Computed values

Formula & Space group & Case & experiment & Functional & Remark & Result \\
\hline
GaAlB2O6 & R-3 & - & - & DFT-r2SCAN & - & electron band mass 0.85 m_e \\
Ni2SrP2 & I4/mmm & - & - & rMS-RPBEl & - & formation enthalpy -0.7 eV atom⁻¹ \\
zinc-blende cadmium monoxide & - & - & CdO (Fm-3m): band gap 0.84 eV (100 K, thermoreflectance) & DFT-HSE06 & - & theoretical VBM–CBM gap 1.0 eV \\
Mn2MgS4 & P2/m & - & - & DFT-r2SCAN & - & electric field gradient V_zz at Mg -1.59 ×10²¹ V/m²; asymmetry parameter η of the Mg EFG tensor 0.27; magnitude of the Mg quadrupole coupling constant 7.65 MHz; Mg NQR frequency ν_NQR (highest line) 2.26 MHz \\
MoTe4Br & P-1 & - & - & r²SCAN+rVV10 and r²SCAN & - & Fröhlich α (electrons) 0.860; stabilisation energy of the electron polaron 11 meV; polaronic electron mass 0.53 m_e; mean longitudinal optical phonon energy 13 meV \\
FeC2N2SeS & Cm & - & - & r²SCAN+rVV10 & not the ground state & density ρ 3.006 g/cm^3; mean nearest-neighbour distance 1.442 Å; a 10.66 Å; unit-cell edge length b 3.764 Å; lattice constant c 6.160 Å; conventional unit cell angle β 102.0 degrees \\
CuSrAs & I4_1md & - & - & DFT-PBEsol & - & c33 150.7 GPa; c44 37.62 GPa; Poisson's ratio from the Hill-averaged bulk and shear moduli 0.246; polycrystalline longitudinal sound velocity 4.558 km s⁻¹; isotropic aggregate V_S 2.647 km s⁻¹; elastic Debye temperature θ_D 313.2 K \\
InRhTi & P4/mmm & - & - & DFT-r2SCAN & - & average volume of titanium atoms by Bader partitioning 11.1 Å³; average volume of rhodium atoms by Bader partitioning 19.4 Å³; average volume of indium atoms by Bader partitioning 20.3 Å³ \\
TlCsF3 & Fm-3m & - & - & DFT-r2SCAN & - & modulus of rigidity 12.1 GPa; Young's modulus (Y) 32.7 GPa; lateral contraction ratio ν 0.35; density ρ 5.97 g/cm^3; bulk modulus of elasticity 36.2 GPa; universal elastic anisotropy index 2.5 \\
TaScMg2N4 & P2/m & - & - & DFT-r2SCAN & - & conduction-band effective mass along b 0.23 m_e; electron effective mass along a direction 2° from [101] 0.33 m_e; electron effective mass along a direction 2° from [10−1] 1.5 m_e \\
Ga2ZnAg6 & C2/m & - & - & DFT-r2SCAN & - & volume-normalised absorption cross-section of a small spherical particle in water over 400–700 nm 16 μm²/μm³; volume-normalised absorption cross-section of a small spherical particle in water over 700–1350 nm 2.2 μm²/μm³ \\
PdMn2Ti3 & P4/mmm & - & - & DFT-r2SCAN & - & wavelength of the dip in reflectivity 650 nm; reflectivity at the dip wavelength 55 % \\
Ir4MgLa2Sb3 & P-4m2 & Mössbauer hyperfine parameters of 121Sb & - & DFT-r2SCAN & - & average isomer shift relative to InSb 2.69 mm/s \\
Zr3LaF15 & R3m & - & - & DFT-r2SCAN & - & Kurtz–Perry effective second-harmonic generation coefficient d_KP 0.24 pm/V; largest second-harmonic generation d coefficient for all-parallel polarisations 0.35 pm/V; Miller coefficient 0.081 pm/V \\
Zn2CdMgSe4 & I-42m & - & - & MACE-MPA-0+D3(BJ) (machine-learned potential) & - & formation enthalpy -0.8 eV atom⁻¹ \\
BeMgTe2 & P6_3mc & - & - & r²SCAN+rVV10 & - & net magnetization 0.0 μB per atom \\
amorphous 35.1In2O3-64.9SnO2 (mol%) & - & - & - & r²SCAN+rVV10 & a learned potential made the glass & density ρ 6.74 g/cm^3 \\
BeZnSe2 & I-42d & - & - & DFT-HSE06 & - & ε_∞ 5.83; refractive index 2.41; double refraction 0.026; electronic zero-frequency reflectivity R(0) 0.172; electronic polarizability α_e 11.6 Å³ per formula unit \\
AcSBr & P4/nmm & -1.2% uniaxial strain along [001] & - & vdW-DF2 & - & strain energy per atom 1.136 meV atom⁻¹; tension-positive uniaxial stress -0.837 GPa \\
Ga6PdLa & P4/mmm & - & - & DFT-r2SCAN & without LO-TO splitting & highest phonon wavenumber at q = 0 (without LO–TO splitting) 253 cm-1 \\
ScAg4 on a Si (100) substrate & - & - & - & r²SCAN with HSE06 band edges & this method failed its lab check & electron injection barrier 0.05 eV; hole injection barrier 1.07 eV \\
Fe77B14Ni9 amorphous alloy & - & - & - & DFT-r2SCAN & a learned potential made the glass; some cells are partly ordered & harmonic heat capacity at 500 K 0.476 J g⁻¹ K⁻¹; harmonic heat capacity at 600 K 0.483 J g⁻¹ K⁻¹ \\
SnCaSr2Te4 & P2/m & - & - & r²SCAN+rVV10 & - & E_hull 35 meV atom⁻¹; E_coh 3.99 eV atom⁻¹; density ρ 5.05 g/cm^3; formation energy with SOC -1.527 eV atom⁻¹ \\
zircon-type ZrSiO4 & - & N_{O}–P_{Si} center & - & PBE0 & the host may rearrange around N_O–P_Si(+3) & binding energy (isolated defects minus complex) for N_{O}^2+ + P_{Si}^+ → (N_{O}-P_{Si})^3+ -0.78 eV \\
Sn4Co4Sr3 & I-43m & - & - & DFT-r2SCAN & - & DOS at the Fermi level (SOC included) 0.47 per eV per atom \\
Pnma GeSe(100) on Fm-3m PbSe(111) & - & - & - & r²SCAN+rVV10 & - & interface separation energy 0.367 J/m²; minimum distance across the interface d_min 3.31 Å; dipole potential step across the interface 0.0198 eV \\
V5RbSe8 & C2/m & - & - & DFT-r2SCAN & - & density ρ 5.29 g/cm^3 \\
Fe5Li3O8 & P2_1/m & - & - & r²SCAN+U & - & bulk elastic modulus 142 GPa \\
Zr6MgN & P-1 & - & - & DFT-r2SCAN & - & elastic stiffness C24 -16.5 GPa; elastic stiffness C25 -2.3 GPa; elastic stiffness C26 -8.8 GPa; elastic stiffness C34 -4.7 GPa; elastic stiffness C35 -1.7 GPa; elastic stiffness C36 11.5 GPa \\
CsK2MnP2O8 & C2/m & - & - & r²SCAN+U & - & ⟨q_Bader⟩(Cs) 0.89 e; ⟨q_Bader⟩(K) 0.87 e; ⟨q_Bader⟩(Mn) 1.96 e; ⟨q_Bader⟩(P) 3.85 e; ⟨q_Bader⟩(O) -1.53 e \\
RbSmSe2 & R-3m & - & - & r²SCAN and r²SCAN+rVV10 & - & static ε_r 12 \\
RuNF2 & P2/m & - & - & r²SCAN+rVV10 & - & density ρ 5.30 g/cm^3; energy above the convex hull of competing phases 1 meV atom⁻¹; E_coh 4.57 eV atom⁻¹; DOS at the Fermi level 0.31 per eV per atom \\